We ran HSE06 on hexagonal tungsten carbide (P-6m2) and found that its unit cell dimension a is 2.896 Å and its c lattice constant is 2.825 Å. Experiment gives it a = 2.906, c = 2.839 Å (δ-WC, hexagonal, 298 K). When an As atom occupying a Co lattice site (As<sub>Co</sub>) in L12 VCo<sub>3</sub> (substitution level 1/24) is calculated with r2SCAN, the unit cell dimension a is 3.490 Å, the mean distance between the dopant and its 12 nearest neighbours is 2.513 Å and the volume change per atom is 1.164 %. When W<sub>4</sub>Ni (I4/m) (biaxial ε<sub>∥</sub> = -1%, (001) plane) is calculated with r2SCAN, the unit cell dimension a is 6.778 Å, the c lattice constant is 3.253 Å, the density ρ is 17.65 g/cm^3, the average nearest-neighbor distance is 2.664 Å, the shortest Ni–neighbor distance in the first coordination shell is 2.678 Å and the longest center-to-vertex distance in the Ni coordination polyhedron is 2.678 Å. When Fe<sub>2</sub>Si (diiron silicide) (P-3m1) is calculated with PBEsol, the unit cell dimension a is 3.883 Å, the c lattice constant is 4.776 Å, the density ρ is 7.443 g/cm^3, the average nearest-neighbor distance is 2.358 Å, the shortest Fe–neighbor distance in the first coordination shell is 2.344 Å and the longest center-to-vertex distance in the Fe coordination polyhedron is 2.401 Å. As measured, it has a = 4.052 Å (hexagonal). As measured, Fe2Si (phase not stated) has a density of 7 g/cm³. We ran rVV10 on TaFeTe<sub>2</sub> (P3m1) (two-up, one-down spin sequence) and found that its unit cell dimension a is 4.106 Å, its c lattice constant is 6.823 Å, its density ρ is 8.202 g/cm^3 and its average nearest-neighbor distance is 2.570 Å. We ran r2SCAN on WO2 (Fm-3m) and found that its unit cell dimension a is 4.903 Å, its density ρ is 12.16 g/cm^3, its average nearest-neighbor distance is 2.123 Å, its shortest W–neighbor distance in the first coordination shell is 2.123 Å and its longest center-to-vertex distance in the W coordination polyhedron is 2.123 Å. In the lab, WO2 (monoclinic, P21/c) shows a density of 10.82 g/cm³ (X-ray density). When Ba2Au4Zn3Ga (P-4m2) is calculated with r2SCAN, the unit cell dimension a is 4.747 Å and the c lattice constant is 10.08 Å. When HfZrTa<sub>4</sub>Mo<sub>2</sub>C<sub>6</sub> (Pm) is calculated with r2SCAN, the unit cell dimension a is 5.415 Å, the cell parameter along the b axis is 3.127 Å, the c lattice constant is 10.44 Å, the density ρ is 11.99 g/cm^3, the average nearest-neighbor distance is 2.197 Å and the interaxial angle β in the conventional cell is 99.97 °. When cubic titanium disulfide (Fd-3m) is calculated with r2SCAN, the unit cell dimension a is 9.809 Å, the density ρ is 3.152 g/cm^3, the average nearest-neighbor distance is 2.428 Å and the average distance from S to its 3 nearest neighbors is 2.428 Å. Experiment gives TiS2 (P-3m1) a density of 3.21 g/cm³ (polycrystal). When an Ir atom occupying a Pt lattice site (Ir<sub>Pt</sub>) (next to 1 Al, 7 Ni and 4 Pt) in Pt<sub>6</sub>Ni<sub>5</sub>Al (C2/m) (x_Ir = 16.7%) is calculated with r2SCAN, the unit cell dimension a is 13.01 Å, the cell parameter along the b axis is 5.450 Å, the c lattice constant is 4.482 Å, the mean distance between the dopant and its 12 nearest neighbours is 2.640 Å and the volume change per atom is -0.696 %. We ran HSE06 on In<sub>2</sub>Al<sub>5</sub>Sb<sub>6</sub>As (R3m) (biaxial ε<sub>∥</sub> = -4.5%, (0001) plane) and found that its unit cell dimension a is 4.191 Å, its c lattice constant is 77.36 Å, its density ρ is 4.952 g/cm^3, its average nearest-neighbor distance is 2.612 Å, its shortest As–neighbor distance in the first coordination shell is 2.528 Å and its longest center-to-vertex distance in the As coordination polyhedron is 2.633 Å. We ran r2SCAN on a Ga atom occupying a Be lattice site (Ga<sub>Be</sub>) (site 1 of 2) in Be<sub>2</sub>SnSiP<sub>4</sub> (I-4) (substitution level 1/10) and found that its unit cell dimension a is 5.281 Å, its c lattice constant is 10.61 Å, its mean distance between the dopant and its 4 nearest neighbours is 2.334 Å and its volume change per atom is 1.356 %. When B1 strontium oxide is calculated with LAK, the unit cell dimension a is 5.209 Å. Experimentally, it has a = 5.16 Å (rocksalt, 298 K). When L12 Fe<sub>3</sub>Ga (uniaxial strain ε = -0.75% along [111]) is calculated with PBEsol, the unit cell dimension a is 3.593 Å, the density ρ is 8.494 g/cm^3, the average nearest-neighbor distance is 2.533 Å, the shortest Fe–neighbor distance in the first coordination shell is 2.533 Å, the longest center-to-vertex distance in the Fe coordination polyhedron is 2.548 Å and the average strain perpendicular to the loading direction is 0.162 %. Measurements on unstrained Fe3Ga (Pm-3m) find a = 3.701 Å (diffraction). We ran r2SCAN+D3(BJ) on BiSF (Pnma) and found that its unit cell dimension a is 6.695 Å, its cell parameter along the b axis is 3.917 Å, its c lattice constant is 8.528 Å, its density ρ is 7.722 g/cm^3, its average nearest-neighbor distance is 2.499 Å and its shortest Bi nearest-neighbor distance is 2.421 Å. We ran HSE06+D3 on Te2Se (R3m) (-2.4% biaxial strain in the (0001) plane) and found that its unit cell dimension a is 3.939 Å, its c lattice constant is 19.91 Å, its density ρ is 6.221 g/cm^3, its average nearest-neighbor distance is 2.850 Å, its shortest Te–neighbor distance in the first coordination shell is 2.795 Å and its longest center-to-vertex distance in the Te coordination polyhedron is 2.959 Å.